For gallium, the atomic electron affinity is 0.30 eV.

The atomic electron affinity of the germanium atom is 1.23 eV.

The measured atomic electron affinity of arsenic is 0.80 eV.

The atomic electron affinity of selenium is 2.02 eV.

The element bromine has an atomic electron affinity of 3.36 eV.

Krypton has no positive atomic electron affinity: its atomic anion is unbound.